formula  symmetry  system  method  remark  result  measured
ThSi2-type YSi2  I41/amd  +1% biaxial strain in the (001) plane  HISS  -  volume per atom 18.9 Å^3/atom  unstrained YSi2 (P6/mmm): volume 17.53 Å³/atom (diffraction)
cubic TiRhIrZn  F4̄3m  -  r2SCAN  metallic, and in good metals electrons carry most of the heat  B/G 2.16; longitudinal wave velocity 5.55 km/s; transverse sound velocity 2.97 km/s; average sound velocity 3.31 km/s; Debye temp. 410 K; minimum lattice thermal conductivity 1.1 W m-1 K-1  -
monoclinic BaAsS₂  C2  -  r²SCAN+rVV10  -  EFG tensor eigenvalue Vzz for Ba -8.66 ×10²¹ V/m²; EFG asymmetry parameter η at the Ba site 0.78; magnitude of e²qQ/h at the Ba site 49.4 MHz; max. NQR freq. (Ba) 27.1 MHz; EFG tensor eigenvalue Vzz for As -19.7 ×10²¹ V/m²; EFG asymmetry parameter η at the As site 0.46  -
RbAg(HF2)2  I222  -  r2SCAN  -  electron effective mass along a 0.57 m_e; c-axis electron effective mass 0.59 m_e; electron effective mass along b 0.67 m_e  -
tetragonal YGaSiGe  P4/mmm  (1,1) superlattice  r2SCAN  -  D_calc 5.671 g/cm³; mean NN distance 2.919 Å; lattice parameter a 4.236 Å; unit cell dimension c 8.462 Å; average distance from Ge to its 12 nearest neighbors 3.051 Å; average distance from Si to its 12 nearest neighbors 2.940 Å  -
monoclinic Hf₃S₃Se₂Te  Cm  two-dimensional crystal, 2-layer-thick film  HSE06+D3  -  cleaving energy 0.25 J/m²  -
La3FeSiS7  P63  -  r2SCAN  -  energy separation to the next valence band of the same spin 0.00 eV  -
monoclinic MgZnSe₂  Cm  -  r²SCAN+rVV10 with HSE06 band edges  -  p-type pinning level above the valence band edge -0.03 eV; n-type pinning energy below the conduction band minimum -0.07 eV  -
orthorhombic Fe₂Rh₃Au₂P  Pbam  -  PBE  -  lattice parameter a 5.119 Å; b lattice parameter 10.53 Å; unit cell dimension c 4.323 Å  -
orthorhombic Ba₃Pt₂Sb₃  Cmcm  -  r²SCAN+rVV10  -  real dielectric function ε1(633 nm) 6.7; imaginary permittivity ε″ at 633 nm 7.2  -
trigonal Ra₃Cm₂MoO₉  P3̄m1  -  r²SCAN shifted to the HSE06 gap  -  computed E_onset − Eg 0.05 eV; direct absorption edge (α = 10 μm⁻¹) 2.71 eV; α_dir(589 nm) 0.00 per μm; ideal solar cell efficiency η (thickness L = 0.5 μm, direct absorption) 10.9 %  -
tetragonal La₂YS₃  I4/mmm  -  r2SCAN  -  computed bandgap energy 0.00 eV  -